## NaGe2N3 (space group Cmc21)
a calculation of effective masses (r2SCAN on HSE06's structure, without spin-orbit coupling) results
r²SCAN mean hole effective mass mh*: 2.30 m_0
electron DOS mass: 0.28 m_0
smallest principal value of the conduction-band effective mass tensor: 0.26 m_0
heaviest principal electron mass: 0.31 m_0
energy separation to the next conduction band at the CBM: 1.97 eV
hole DOS mass: 8.26 m_0

## vulcanite CuTe (space group Pmmn)
r²SCAN results
lowest principal plasma energy: 0.68 eV
α_sol (flat surface): 49 %
visible light transmission (VLT) at 200 nm film thickness: 7 %
middle principal plasma frequency normalised by the highest: 0.68
optical reflectivity at a wavelength of 555 nm: 35 %
plasmonic quality factor −ε1/ε2 at 555 nm: 0.00

## La2CuSnO6 (space group P21/c)
r2SCAN+rVV10 results
D_calc: 7.12 g/cc
decomposition energy ΔEd (compound minus competing phases): 15 meV per atom
E_coh: 5.99 eV per atom

## NaNi₂SbO₆ (space group P312, no. 149)
r2SCAN+U results
D_calc: 4.69 g/cc
decomposition energy ΔEd (compound minus competing phases): 74 meV per atom

## Sr₄Al₆O₁₂Te sodalite
r²SCAN results
magnetization M: 0.00 μB/atom

## AlCrTe₂ (space group I-42d, no. 122)
r2SCAN+rVV10 results
E_f: -0.29 eV per atom

## platinum dialuminide (space group I4/mcm, no. 140), (100) surface plane, 6.1 Å film
PET-MAD-S 1.6 (machine-learned potential) results
surface energy per unit area: 1.65 J/m2

## Li₇N₂Br (space group R3m, no. 160)
r2SCAN+rVV10 results
D_calc: 2.19 g/cc
E_coh: 2.91 eV per atom

## DyAu₈In (space group P4/m, no. 83)
GGA-PBE results
D_calc: 16.01 g/cc
decomposition energy ΔEd (compound minus competing phases): 14 meV per atom
DOS at the Fermi level: 0.36 per eV per atom

## CsInI₂ (space group Amm2, no. 38)
HSE results
calculated band gap: 3.06 eV

## U₄O₁₁ (space group C2/m, no. 12)
r2SCAN+U results
calculated band gap: 1.30 eV

## Ba₅Ga₂Se₈ (space group Cmce, no. 64)
r2SCAN, of the electrons alone, at long wavelengths results
birefringence δ: 0.061
optical refractive index: 2.386

## Na₅LiSi₂O₇ (space group P1, no. 1)
r²SCAN results
D_calc: 2.66 g/cc
decomposition energy ΔEd (compound minus competing phases): 42 meV per atom
E_coh: 4.81 eV per atom

## wurtzite aluminum nitride (space group P6₃mc, no. 186), -2.25% biaxial strain in the (0001) plane, other dimensions held
HSE06@PBE results
calculated minimum vertical band gap: 6.114 eV
observed: unstrained AlN (2H, P63mc): band gap 6.2 eV (300 K)

## hexagonal lanthanum(III) oxide
HSE results
calculated band gap: 5.38 eV
observed: band gap 5.5 eV (optical edge)

## YbBiO₄ (space group I4₁/a, no. 88)
HSE results
E_f: -1.86 eV per atom

## lithium nickelate (space group C2/m, no. 12)
r2SCAN+U results
calculated min. direct gap: 1.03 eV
observed: LiNiO2 (R-3m): band gap 0.4 eV (powder)

## Cu₂InAlO₄ (space group R-3m, no. 166)
DFT-LDA results
E_f: -1.70 eV per atom

## TlYSe₂ (space group R-3m, no. 166)
GGA-PBEsol results
D_calc: 6.744 g/cc
mean nearest-neighbour distance: 2.951 angstrom
lattice parameter a: 4.106 angstrom
length of lattice vector c: 22.83 angstrom
mean distance between the thallium site and the 6 closest atoms: 3.247 angstrom
observed: a = 4.2, c = 23.26 Å (α-NaFeO2 type); TlYSe2 (monoclinic): density 6.34 g/cm³ (X-ray)

## InGaSeTe (space group P3m1, no. 156), arsenic-for-tellurium substitution (AsTe) (site 2 of 4), 8.33% As
PBE+D3(BJ) results
remark: doubtful: the moment doesn't fit the electron count, so bands are partly filled on this k-mesh
net magnetic moment of the simulation cell (spin only): 0.557 μB
maximum local spin moment: 0.050 μB

## ThPtBiH (space group F-43m, no. 216)
r2SCAN+rVV10 results
volume: 19.9 Å^3/atom

## cesium cyanate (space group Ima2, no. 46)
r²SCAN results
volume: 21.3 Å^3/atom

## CuRu₃ (space group P4/mmm, no. 123), on the lattice of CuAl3
DFT-LDA results
calculated band gap: 0.00 eV

## GdScIr₄ (space group F-43m, no. 216)
PBEsol, quasi-harmonic to first order results
average linear thermal expansion coefficient at 300 K (PBEsol): 7.7 ×10⁻⁶ K⁻¹
PBEsol mean coefficient of linear thermal expansion (CLTE) between 300 and 1000 K: 8.0 ×10⁻⁶ K⁻¹
average Grüneisen parameter at 300 K (PBEsol): 2.15